Simulation summary

Calculations on orthorhombic CuGeO3 (space group Pmma) with HSE12 (remark: not the ground state) yield a largest atomic spin magnetic moment of 0.802 Bohr magnetons.
With DFT-HSE06, we obtain for MnPtTe (space group R3m) a largest atomic spin magnetic moment of 4.422 Bohr magnetons.
Calculations on CuPbMg2O4 (space group Pmm2) (on the lattice of CdPbMg2O4) with r2SCAN+rVV10 yield a largest atomic spin magnetic moment of 0.620 Bohr magnetons.
With MS-B86bl, we obtain for neutral H in an interstitial position (Hᵢ) in Ba₂F₂BrI (space group P4mm) (calculated in a cell of 24 atoms) (remark: doubtful: differences from other cells or methods may come from unequal k-meshes, smearings or other settings) a largest atomic spin magnetic moment of 0.317 Bohr magnetons.
Calculations on Al₂GaFe₃ (space group P4/mmm) with PBEsol+SOC yield a largest atomic spin magnetic moment of 0.720 Bohr magnetons and a maximum magnitude of the site-projected orbital moment of 0.041 Bohr magnetons.
Calculations on WNiO₄ (space group C2/m) with TASK yield a largest atomic spin magnetic moment of 1.705 Bohr magnetons. In experiments on WNiO4 (P2/c), the ordered moment is 2.25 μB (single crystal, for Ni, single-crystal neutron diffraction).
Calculations on NiCO5 (space group P1) (spins 90° spiral) with rVV10 yield a largest atomic spin magnetic moment of 1.165 Bohr magnetons and a total energy relative to the ferromagnetically initialised calculation of 0.084 meV per Ni atom.
With WC, we obtain for β-CrPO₄ (AFM stacking of FM (110) layers) a largest atomic spin magnetic moment of 2.334 Bohr magnetons. As measured, CrPO4 (β, CrVO4 type, Cmcm) has an ordered moment of 2.5 μB (for Cr, neutron diffraction).
With PBEsol+SOC, we obtain for MnO (space group Cmc2₁) a largest atomic spin magnetic moment of 4.006 Bohr magnetons and a maximum magnitude of the site-projected orbital moment of 0.001 Bohr magnetons. Experiment gives MnO (Fm-3m) an ordered moment of 4.79 μB (for Mn).
With DFT-r2SCAN, we obtain for MnSb₄Se₇ (space group C2/m) (remark: not the ground state) a largest atomic spin magnetic moment of 4.502 Bohr magnetons.
With WC, we obtain for TiIn6 (space group Fm-3m) (on the lattice of ZrIn6) (remark: doubtful) a largest atomic spin magnetic moment of 0.000 Bohr magnetons.
Calculations on a CrSrF₆(112̄0) slab (space group R3̄m) (d_slab = 3.6 Å) with MS0 yield a largest atomic spin magnetic moment of 1.872 Bohr magnetons.
Calculations on CuFeAg₂P₂O₈ (space group P4̄) (+3% strain applied along the [001] axis) with DFT-r2SCAN yield a largest atomic spin magnetic moment of 3.633 Bohr magnetons, a strain energy per atom of 0.423 meV per atom and a uniaxial stress σ (positive in tension) of 0.299 GPa.
With PBEsol+SOC, we obtain for NiBaSe₂O₈ (space group R3̄) a largest atomic spin magnetic moment of 1.576 Bohr magnetons and a maximum magnitude of the site-projected orbital moment of 0.150 Bohr magnetons.
With vdW-DF2, we obtain for UO2Br (space group Cmcm) a largest atomic spin magnetic moment of 1.069 Bohr magnetons.
Calculations on NaMnSi2O6 (space group C2/c) (spins alternating (001) planes) with DFT-PBEsol yield a largest atomic spin magnetic moment of 3.568 Bohr magnetons and an E − EFM (FM-initialized reference) of -10.12 meV per Mn atom.
With DFT-HSE06, we obtain for a freestanding sheet of PtMn₃S₈ (space group R3̄m) (layer number N = 1) a largest atomic spin magnetic moment of 3.468 Bohr magnetons.
Calculations on MnBaSO (space group P2₁/m) (+2% (010) biaxial strain) with AK13 yield a largest atomic spin magnetic moment of 4.348 Bohr magnetons.
Calculations on MnS₂ (space group R3̄m) (constrained to the TiS₂ lattice) with DFT-HSE06 yield a largest atomic spin magnetic moment of 3.466 Bohr magnetons. In experiments on unstrained MnS2 (pyrite, Pa-3), the ordered moment is 5 μB (for Mn).
With vdW-DF-cx+U, we obtain for BaCoSeSO8 (space group Cm) (spins up-up-down) a largest atomic spin magnetic moment of 2.795 Bohr magnetons.
Calculations on VS2 (space group Pa-3) (on the lattice of MnS2) with TM yield a largest atomic spin magnetic moment of 2.343 Bohr magnetons.
With MVS, we obtain for Re substituting for Mg in orthorhombic MgSiN2 (space group Pna21) (25% Re) (remark: doubtful: differences from other cells or methods may come from unequal k-meshes, smearings or other settings) a largest atomic spin magnetic moment of 0.670 Bohr magnetons.
Calculations on Bi substituting for Ru in Sr3Ru2O7 (space group Ccce) (1 in 8) with DFT-HSE06 yield a largest atomic spin magnetic moment of 1.324 Bohr magnetons.
With DFT-HSE06, we obtain for HfCo₂NiO₆ (space group R3) (+2.4% biaxial (0001) strain at constant perpendicular cell length) a largest atomic spin magnetic moment of 1.732 Bohr magnetons.
Calculations on BaTaIrO6 (space group P312) with SCAN0 yield a largest atomic spin magnetic moment of 1.315 Bohr magnetons.
Calculations on TiAl₂MnO₆ (space group R3) with DFT-PBEsol (remark: not the ground state) yield a largest atomic spin magnetic moment of 4.030 Bohr magnetons.
With DFT-HSE06, we obtain for a neutral vacancy on the Sc sublattice (VSc) in ReSc₆O₁₂ (space group R3̄) (calculated in a cell of 38 atoms) (remark: doubtful: two programs disagree under PBEsol) a largest atomic spin magnetic moment of 0.780 Bohr magnetons.
With HISS, we obtain for a (001) film of HfVO4 (about 10 Å thick ({110} on the underlying tetragonal axes), with Se for the outermost O) a largest atomic spin magnetic moment of 1.613 Bohr magnetons.
Calculations on C15 Ni₂Pu (space group Fd3̄m) with optB86b-vdW+SOC yield a largest atomic spin magnetic moment of 4.341 Bohr magnetons and a maximum magnitude of the site-projected orbital moment of 2.287 Bohr magnetons.
With BEEF-vdW, we obtain for BiNiF₅ (space group C2/c) (parallel spins) a largest atomic spin magnetic moment of 1.704 Bohr magnetons.
Calculations on a substitutional F impurity at the C site (FC) in CuBC₄N₄ (space group P4̄3m) (1 out of 16) with DFT-r2SCAN (remark: doubtful: this method may have relaxed the cell to another structure than the given one) yield a largest atomic spin magnetic moment of 0.827 Bohr magnetons.
With DFT-r2SCAN, we obtain for Na3PuO4 (space group Fmmm) a largest atomic spin magnetic moment of 3.432 Bohr magnetons.